First-principles data

Task: estimate the r2SCAN result for the La-Ag-Al compound LaAg$_4$Al in F$\bar{4}$3m.
Answer: field gradient Vzz (La) 0.00 ×10²¹ V/m², field gradient Vzz (Ag) -9.32 ×10²¹ V/m², field gradient's asymmetry (Ag) 0.00 and field gradient Vzz (Al) 0.00 ×10²¹ V/m²

Task: estimate the r2SCAN result for Pt$_2$AuB (platinum gold boride) in R3m.
Answer: colour CIELAB (L*) 78, colour CIELAB (a*) -1, colour CIELAB (b*) 7 and colour CIELAB (C*) 7

Q: What does r2SCAN+U give for Cr$_2$VMoO$_6$ (chromium vanadium molybdenum oxide) in R3?
A: The bulk over shear modulus is 2.48, the longitudinal sound speed is 7.82 km/s, the transverse sound speed is 4.01 km/s, the mean sound speed is 4.49 km/s, the Debye temperature is 612 K and the minimum lattice thermal conductivity is 1.9 W/(m K).

Task: estimate the r2SCAN result for Ra$_3$Al$_2$Ge$_2$ (radium aluminum germanide) in Immm.
Answer: quadrupole coupling size (Ge) 11.6 MHz and highest NQR line (Ge) 1.88 MHz

Task: estimate the r2SCAN result for La$_2$RuRh$_3$Si$_4$ (lanthanum ruthenium rhodium silicide) in P$\bar{4}$m2.
Answer: mean Bader basin volume (La) 20.3 Å³, mean Bader basin volume (Ru) 19.1 Å³, mean Bader basin volume (Rh) 19.1 Å³ and mean Bader basin volume (Si) 15.0 Å³

Task: estimate the r2SCAN+rVV10 with HSE06 band edges result for 1L-PtTe$_2$/1L-HfS$_2$ (remark: unreliable, as it has next to no gap; this method failed a lab check: barrier for holes).
Answer: hole barrier from the lower sheet into the upper -2.072 eV

Task: estimate the r2SCAN+rVV10 result for the (001) surface plane of BaCuScTe$_3$ (barium copper scandium telluride) in Cmcm (terminated by a half-occupied layer of BaCuTe over Te, from the bulk band edges).
Answer: surface ionization energy 4.14 eV

Task: estimate the r2SCAN result for Ti2CuGe2 in C2/m.
Answer: plasma frequency 2.83 eV, rms Fermi velocity 2.91 ×10⁵ m/s, resistivity times mean free path 18.9 ×10⁻¹⁶ Ω m², lowest plasma frequency 2.50 eV, highest plasma frequency 3.20 eV and resistivity times mean free path along best axis 15.8 ×10⁻¹⁶ Ω m²

Q: What does r2SCAN+SOC give for SrB$_4$O$_7$ in Pmn2$_1$?
A: The valence spin splitting is 0.00 meV and the conduction spin splitting is 0.00 meV.

Task: estimate the r2SCAN+U result for MnP$_4$O$_{11}$ in P2$_1$/c.
Answer: elastic constant (C44) 29.2 GPa, elastic constant (C55) 26.6 GPa, elastic constant (C66) 31.5 GPa, elastic constant (C15) 3.8 GPa, elastic constant (C25) 8.6 GPa and elastic constant (C35) 17.1 GPa

Q: What does B3LYP give for Cu$_8$InSn$_3$S$_{12}$ (copper indium tin sulfide) in P1?
A: The density is 4.41 g/cm³ and the energy above competing phases is 12 meV/atom.

Q: What does r2SCAN+rVV10 give for the Sr-Ca-Pt-Al compound SrCaPtAl in R3m?
A: The wavelength (dip in reflectance) is 510 nm and the reflectance (dip in reflectance) is 49 %.

Task: estimate the HSE06 result for KAg$_2$MnCl$_8$ (potassium silver manganese chloride) in P$\bar{1}$.
Answer: calculated least direct gap 1.29 eV

Q: What does r2SCAN give for La$_2$MgRhO$_6$ (lanthanum magnesium rhodium oxide) in P$\bar{1}$?
A: The states at the Fermi level is 0.29 per eV per atom.

Task: estimate the r2SCAN+U result for RbBaMnO$_4$ (rubidium barium manganese oxide) in Pnma.
Answer: Curie temperature 3.2 K, mean field temperature 4.2 K, Curie Weiss temperature 4.2 K, magnon bandwidth 2.3 meV, spin wave stiffness 5.1 meV Å² and exchange stiffness 0.03 pJ/m

Task: estimate the PBEsol result for TiSiC$_2$ in P$\bar{4}$m2 (uniaxial [001] strain of -1%).
Answer: calculated band gap 0.27 eV

Task: estimate the r2SCAN result for Bi 4f in Hf-Rh-Bi compound HfRhBi in F$\bar{4}$3m (reference: bismuth, in space group 166).
Answer: binding energy from the valence band top 156.89 eV, binding energy shift -0.11 eV, initial state part of the shift -0.23 eV and screening part of the shift 0.13 eV

Task: estimate the r2SCANh result for cassiterite (SnO$_2$).
Answer: volume 11.9 Å³/atom
When it is measured, the volume is 11.91 Å³/atom (diffraction).

Q: What does rVV10 give for Sr$_2$TeI$_2$ in R$\bar{3}$m?
A: The lowest optical phonon at the zone centre (negative if imaginary) is 45.63 cm⁻¹.

Q: What does r2SCAN give for an AsIO$_5$(10$\bar{1}$) slab in Cc?
A: The surface energy is 0.56 J/m2.

Task: estimate the r2SCAN+rVV10 result for Cs$_2$Cu$_2$PaS$_4$ (cesium copper protactinium sulfide) in C2/m.
Answer: energy above hull 0.0 meV/atom, cohesive energy 4.56 eV/atom, density 5.68 g/cm³ and formation energy with spin-orbit coupling -1.341 eV/atom

Task: estimate the r2SCAN result for the Y-Sc-Mg compound YSc$_2$Mg in P4/mmm.
Answer: interband ε2 (3 eV) 7.7 and interband ε2 (5 eV) 4.7

Task: estimate the r2SCAN result for the Sc-Au-Ga compound ScAuGa$_5$ in P4/mmm.
Answer: shear modulus 18.8 GPa, Young's modulus 52.6 GPa, Poisson ratio 0.40, density 7.75 g/cm³, hydrostatic bulk modulus 84.1 GPa and universal anisotropy index 1.2

Task: estimate the r2SCAN result for TaW2Mo2 in I4/mmm.
Answer: resistivity from phonons at 300 K (in the basal plane) 4.495 μΩ cm, resistivity from phonons at 300 K (along c) 5.623 μΩ cm, electron-phonon coupling constant λ 0.188 and electrons' mean free path at 300 K 26.39 nm

Q: What does r2SCAN give for the Cr-Ni-Ir compound CrNiIr in Imm2?
A: The volume is 12.5 Å³/atom.

Task: estimate the r2SCAN result for the (10$\bar{1}$0) surface plane of MgZr$_2$C (magnesium zirconium carbide) in P6$_3$/mmc (terminated by Mg (out of MgZr$_2$) over 2 Zr (out of MgZr$_2$) and 2 C).
Answer: outer atoms move out from slab middle (Mg) -0.49 Å

Q: What does r2SCAN give for SrLaPt2Ge6 in Amm2?
A: The bulk modulus is 97 GPa.

Task: estimate the HSE06 result for CaPb4Se5 in R-3m.
Answer: calculated least direct gap 1.05 eV

Task: estimate the r2SCAN+rVV10 result for C$_{24}$H$_{16}$Br$_4$Cu$_2$FeN$_8$ in P$\bar{1}$.
Answer: electrons per atom (filled shells, N 2p) 3.4, band centre from the valence band top (filled shells, N 2p) -5.21 eV, electrons per atom (filled shells, H 1s) 0.6, band centre from the valence band top (filled shells, H 1s) -7.02 eV, electrons per atom (filled shells, Br 4p) 4.9 and band centre from the valence band top (filled shells, Br 4p) -3.92 eV

Task: estimate the r2SCAN result for Sc2Co2Zn in Immm.
Answer: nearest neighbours (Co–Co) 2.25 Å, nearest neighbours (Co–Zn) 2.49 Å and nearest neighbours (Sc–Co) 2.62 Å

Task: estimate the the study of a defect in DD-RSH-CAM (with r2SCAN's lattice and size correction) result for interstitial Pb in Pb2ZrTiO6 in I4mm.
Answer: defect's donor level by DD-RSH-CAM, below the conduction-band bottom 0.49 eV and defect's deepest level by DD-RSH-CAM, from the nearer band edge 1.90 eV

Q: What does r2SCAN give for the Mg-Ir-Ga compound Mg$_3$Ir$_2$Ga$_7$ in C2/c?
A: The mean Bader basin volume (Mg) is 6.5 Å³, the mean Bader basin volume (Ir) is 27.1 Å³ and the mean Bader basin volume (Ga) is 19.4 Å³.